Computed values

- Bi7O5F11 (#5): r2SCAN calculated Eg (direct) 4.55 eV, calculated Eg (with SOC) 3.95 eV; vs measured: band gap = 4.05 eV (UV-vis diffuse reflectance)
- ScInS2 (#194): DD-r2SCANH+SOC calculated direct band gap 2.315 eV
- Be2SnGeAs4 (I-4), Fe on Sn's site: r2SCAN with HSE06 band edges (remark: further charges may be stable) number of unpaired electrons in the -1 charge state 5, number of unpaired electrons in the -2 charge state 4
- YB6 (#221): r2SCAN intraband plasma frequency 5.90 eV, root-mean-square Fermi velocity 10.6 ×10⁵ m/s, bulk resistivity × electron mean free path 15.7 ×10⁻¹⁶ Ω m²; vs measured: plasma energy = 5.2 eV (single crystal, optical spectroscopy)
- Sr2PbSe3 (#71): r2SCAN shifted to the HSE06 gap + SOC calculated energy difference ΔE (absorption onset minus band gap) 0.00 eV, threshold energy for direct absorption of 10 per micrometer 2.20 eV, direct contribution to the absorption coefficient at 589 nm 2.1 per μm, ideal PCE at 0.5 μm absorber thickness (direct transitions only) 20.7 %
- Sc2ZrCo (#123): r2SCAN N(EF) 0.66 per eV per atom
- Zr8Sn (I4/mmm), (101) surface, ending in half a plane of Zr over 3 Zr and, on the other side, ending in half a plane of Zr over Zr2Sn: r2SCAN avg. surface energy γs 1.76 J m⁻², mean direction-averaged surface stress (tensile positive) 1.4 N/m
- beta-CdTeO3 (#62): r2SCAN crystallographic density Dx 6.33 g/cm^3, energy above the convex hull of competing phases -13 meV atom⁻¹, cohesive energy per atom 3.61 eV per atom; vs measured: CdTeO3 (cubic): density = 5.99 g/cm³